DFT results

6H-perovskite Ru2YBa3O9, (0001)-oriented surface, half a plane of Y termination above 3 O, from the bulk band edges
functional: DFT (r2SCAN)
surface electron affinity χ: 1.50 eV

PtS6Cl2 (P-1)
functional: r2SCAN+rVV10
effective mass of holes at an angle of 11° to [1−11]: 0.79 m_e
effective mass of holes at an angle of 23° to [11−1]: 1.5 m_e
effective mass of holes at an angle of 10° to [011]: 2.3 m_e

Cu2SnV3P6O24 (P1)
functional: r2SCAN+U
avg. Bader vol. (Cu): 12.9 Å³
avg. Bader vol. (Sn): 9.5 Å³
avg. Bader vol. (V): 7.1 Å³
avg. Bader vol. (P): 2.8 Å³
avg. Bader vol. (O): 15.2 Å³

PtS (P42/mmc)
functional: PET-MAD-S 1.6 (machine-learned potential)
remark: without LO-TO splitting
highest-frequency Γ mode without LO–TO splitting: 478 cm⁻¹

Nb3ZnBa4O12 (Im-3m)
functional: DFT (r2SCAN)
Vzz(Ba): -2.01 ×10²¹ V/m²
asymmetry parameter η of the Ba EFG tensor: 0.00
modulus of the barium nuclear quadrupole coupling e²Qq/h: 11.4 MHz
highest zero-field quadrupole resonance frequency of the Ba nuclei: 5.72 MHz
Vzz(Zn): 0.00 ×10²¹ V/m²
Vzz(Nb): -12.3 ×10²¹ V/m²

WZ AlAs, ε_[0001] = +1.2%, uniaxial
functional: DFT (r2SCAN)
lowest ω_opt(Γ) (< 0 if imaginary): 78.21 cm⁻¹
lattice thermal conductivity at room temperature, averaged over x, y and z: 89.25 W/(m·K)
lattice contribution to the thermal conductivity normal to the c axis at room temperature: 89.67 W/(m·K)
lattice contribution to the c-axis thermal conductivity at room temperature: 88.43 W/(m·K)
mean phonon thermal conductivity κph at room temperature, excluding phonon-isotope scattering: 89.25 W/(m·K)
measured: unstrained AlAs (F-43m): thermal conductivity = 98 W/(m K) (300 K), thermal conductivity = 0.8 W/(cm K), or 80 W/(m K) (300 K)

MnZnF4 (Pnc2)
functional: hybrid DFT (HSE06)
remark: not the ground state
transverse acoustic velocity vT in polycrystalline form: 2.616 km s⁻¹
Debye temperature ΘD from the average sound velocity: 379.1 K

Ni2Co4Ir (R3m), -3% (0001) biaxial strain
functional: BEEF-vdW
electronic DOS in a window of about ±0.2 eV centered on the Fermi energy: 1.109 states/eV per atom
near-EF spin polarization: -51.90 %
largest local spin magnetic moment μ_spin: 1.705 μ_B